## Al2AsSb in P-4m2, +1% biaxial strain in the (001) plane
GW (G0W0 from PBE) results
calculated Eg^dir: 1.068 eV

## 2H-ZnS, uniaxial strain ∥ [0001]: -3%, transverse dimensions constant
vdW-DF results
calculated Eg^dir: 2.224 eV
measured: unstrained ZnS (2H, P63mc): band gap = 3.91 eV (2 K, gap at Gamma)

## chalcopyrite LiGaTe2 in I-42d, No. 122
GLLB-SC results
calculated Eg^dir: 2.934 eV
measured: band gap = 2.31 eV (chalcopyrite)

## As2 Ca1 Mg2 in P-3m1, No. 164, at 3 GPa
GW (G0W0 from PBE) results
calculated Eg^dir: 2.720 eV

## GaBP2 in P-4m2, at 1.5 GPa
GW (G0W0 from PBE) results
calculated Eg^dir: 1.412 eV

## K1 Li1 Se1 in P4/nmm, No. 129
GW (G0W0 from PBE) results
calculated Eg^dir: 4.272 eV

## Ga2 S1 Se1 in P3m1, No. 156, ultrathin sheet, 2-layer
HSE06@PBE results
calculated Eg^dir: 2.495 eV

## Al1 N2 Sc1 in P4/mmm, No. 123
GW (G0W0 from PBE) results
calculated Eg^dir: 1.837 eV

## cubic RbPbBr3 in Pm-3m
revPBE+D3(BJ) results
calculated Eg^dir: 1.546 eV

## Al1 Ga2 In1 O6 in Cm, No. 8, (010) plane strained biaxially by +2%
PBEsol+D3 results
calculated Eg^dir: 1.889 eV

## alpha-GeTe, biaxially strained by +3% in the (11-20) plane, cell otherwise fixed
PBE0@PBE results
calculated Eg^dir: 1.483 eV

## Al1 In1 S3 in P6_3/mmc, No. 194, +0.5% [11-20] uniaxial strain
LDA results
calculated Eg^dir: 1.111 eV

## Pb3Se2Te in C2/c, (010) surface, 19.8 Å film
HSE06 results
calculated Eg^dir: 0.866 eV

## zinc-blende ZnSe, -2% [001] uniaxial strain
GW (G0W0 from PBE) results
calculated Eg^dir: 2.319 eV
measured: unstrained ZnSe (F-43m): band gap = 2.82 eV

## sinoite (Si2N2O), (010) face, 5.5 Å thick
GGA-PBE results
calculated Eg^dir: 2.821 eV

## nitratine (NaNO3) in R-3c, No. 167, (0001) plane strained biaxially by +2.4%
GGA-PBEsol results
calculated Eg^dir: 3.237 eV

## wurtzite CdSe in P63mc, at 1 GPa
LDA results
calculated Eg^dir: 0.495 eV
measured: CdSe (α, P63mc) at ambient pressure: band gap = 1.74 eV (298 K)

## rock-salt PbTe in Fm-3m, (001) surface, 12.9 Å film
HSE06@PBE results
calculated Eg^dir: 1.424 eV
measured: bulk PbTe (rocksalt, Fm-3m): smallest direct gap = 0.32 eV (300 K, direct)

## Li3 Sb1 in Fm-3m, No. 225
GGA-PBE results
calculated Eg^dir: 2.341 eV
measured: Li3 Sb1 (Fm-3m): smallest direct gap = 3.1 eV (film, optical)

## Cs2 Hg1 O2 in I4/mmm, No. 139
PBE0@PBE results
calculated Eg^dir: 4.535 eV

## K1 La1 O6 Sn2 in P4/mmm, No. 123, (110) plane strained biaxially by +1%
PBEsol+SOC results
calculated Eg^dir: 1.837 eV

## Ca1 Cl2 in Fm-3m, No. 225
HSE06@PBE results
calculated Eg^dir: 6.389 eV
measured: Ca1 Cl2 (Pnnm): band gap = 10.5 eV (single crystal, XPS and quantum yield)

## N2 Sr1 Zn2 in P-3m1, No. 164
GGA-PBE results
calculated Eg^dir: 0.434 eV
measured: band gap = 1.6 eV (powder)

## Br6 Cs2 La1 Li1 in Fm-3m, No. 225, lattice parameters set to Cs2LiLaI6 values
PBE0@PBE results
remark: doubtful: the result may have an error that comes from the set-up or the analysis
calculated Eg^dir: 7.963 eV